1. Mg14NiFeO16 (space group Pmmm): r²SCAN AFM ordering temperature (TN) 175 K, magnetic ordering temperature in the mean-field approximation 413 K, Curie–Weiss temperature -346 K, magnon energy bandwidth 123 meV, speed of the fastest magnons 31 km s⁻¹, velocity of the slowest spin waves 0.49 km s⁻¹
2. SrCuIrO6 (space group C2): HSE06 max abs(m) in Ir atomic spheres 0.66 Bohr magnetons, max abs(m) in O atomic spheres 0.18 Bohr magnetons
3. ZnSe (space group R3m), under biaxial strain of -2% in the (0001) plane: Stillinger-Weber (force field) (remark: without LO-TO splitting) top zone-centre optical mode 346 cm-1 [measured: unstrained ZnSe (zincblende, F-43m): highest zone-centre phonon 207 cm⁻¹ (Raman scattering)]
4. Sc4TeS2 (space group Cmcm): r²SCAN minimum Sc–S interatomic distance 2.48 Å, minimum Sc–Te interatomic distance 2.90 Å
5. anti-K2NiF4-type K4OBr2, electrons: HSE06 + spin-orbit coupling thermopower S with 1e+18 carriers/cm³ at 600 K -472 uV/K, thermopower S with 1e+19 carriers/cm³ at 600 K -277 uV/K, thermopower S with 1e+20 carriers/cm³ at 600 K -110 uV/K
6. CuTa2F12 (space group P-1): r2SCAN+rVV10 highest phonon frequency ω_max 744 cm-1, highest zone-center longitudinal optical phonon frequency 743 cm-1, ⟨ωph⟩ 297 cm-1, Debye temperature from the mean lattice vibrational frequency 569 K, widest gap in the phonon density of states 37 cm-1, zero-point energy 55.2 meV/atom
7. Mn2Pd4As (space group P-4m2): r²SCAN volume per atom 15.9 Å3/atom
8. tetragonal TlSe: WC (remark: doubtful: the gap is so narrow that the bands may be crossed or inverted) calculated minimum direct band gap 0.584 eV [measured: smallest direct gap 0.99 eV (in the basal plane, polarised optical measurement)]